First-principles data

We ran r2SCAN shifted to the HSE06 gap on Ra2CmO4 [Pbam] and found that its long-wavelength index of refraction is 2.12, its clamped-ion dielectric permittivity ε(∞) is 4.50, its n at 589 nm is 2.00, its optical birefringence (λ → ∞) is 0.143, its Δn(589 nm) is 0.498 and its direct absorption onset at α = 1 μm⁻¹ is 1.78 eV.
When MgCd2Zn3S6 [P3m1] is calculated with r2SCAN (remark: without LO-TO splitting), the highest Γ-point phonon frequency is 393 cm⁻¹.
We ran r2SCAN+rVV10 on Sc3AsSe6 [C2221] and found that its mean atomic volume is 24.5 Å³/atom.
We ran r2SCAN on ordered WMnFeGa0.5Al0.5 [P-4m2] and found that its net spin moment is 0.00 μB/atom.
When Na2CaThSe4 [P2/m] is calculated with r2SCAN+rVV10, the E above hull is 12 meV atom⁻¹, the cohesive energy per atom is 4.60 eV/atom, the theoretical density is 4.95 g/cm3 and the formation energy with SOC is -1.892 eV/atom.
We ran r2SCAN+rVV10 with HSE06 band edges on a germanium dopant on an arsenic site (GeAs) in RbMgAsI6 [P312] (chemical potentials set by the host's decomposition products) and found that its defect formation energy at mid-gap is 0.17 eV.
In experiments on CdP2 (Pna21), the volume is 23.07 Å³/atom (diffraction). We ran r2SCAN+rVV10 on CdP2 [I4122] and found that its mean atomic volume is 22.1 Å³/atom.
We ran r2SCAN on Ag2Zn3 [R-3m] and found that its volume-normalized absorption cross section of a small nanosphere in water (400–700 nm) is 10 μm²/μm³ and its volume-normalized absorption cross section of a small nanosphere in water (700–1350 nm) is 1.5 μm²/μm³.
We ran r2SCAN with HSE06 band edges on Si on Ga's site in AgGa3As2Se2 [P-4m2] (site 1d at 0 0 0.5, in the growth that favours it most) and found that its defect formation energy at mid-gap is 0.33 eV.
When TbRhIn [P-62m] is calculated with r2SCAN, the reflectance at 450 nm is 53 %, the reflectance at 550 nm is 48 %, the reflectance at 633 nm is 46 % and the reflectance at 650 nm is 47 %.
When an indium dopant on a cadmium site (InCd) in CdSc2Se4 [Fd-3m] is calculated with HSE06, the transition level ε(+/0) measured from the VBM is 1.34 eV and the donor ionization energy (+/0) is 0.01 eV.
When Ca5Mg2In [Pbam] is calculated with r2SCAN, the reflectance at 450 nm is 59 %, the reflectance at 550 nm is 67 %, the reflectance at 633 nm is 67 % and the reflectance at 650 nm is 69 %.
When SrZn2PbTe4 [P2/m] is calculated with PBEsol, the average distance from the Zn site to its 6 nearest neighbors is 2.888 Å.
We ran r2SCAN+rVV10 on Ba2ZnHfSe5 [Cmc21] and found that its electron density-of-states effective mass is 0.77 m₀, its conduction band effective density of states Nc at 300 K is 1.7e+19 cm^-3, its splitting between the lowest and second-lowest conduction bands is 0.23 eV, its hole mass is 1.1 m₀, its valence-band density-of-states effective mass is 1.1 m₀ and its 300 K effective density of valence-band states NV is 2.9e+19 cm^-3.
When Mg2Fe3Sb [R-3m] is calculated with r2SCAN, the average QTAIM charge of Mg is 1.56 e, the average QTAIM charge of Fe is -0.63 e and the average QTAIM charge of Sb is -1.25 e.
We ran r2SCAN on KTa(PO4)2 [P-3] and found that its electron density-of-states effective mass is 11 m₀, its conduction band effective density of states Nc at 300 K is 9.7e+20 cm^-3, its splitting between the lowest and second-lowest conduction bands is 0.06 eV, its hole mass is 5.6 m₀, its valence-band density-of-states effective mass is 12 m₀ and its 300 K effective density of valence-band states NV is 1e+21 cm^-3.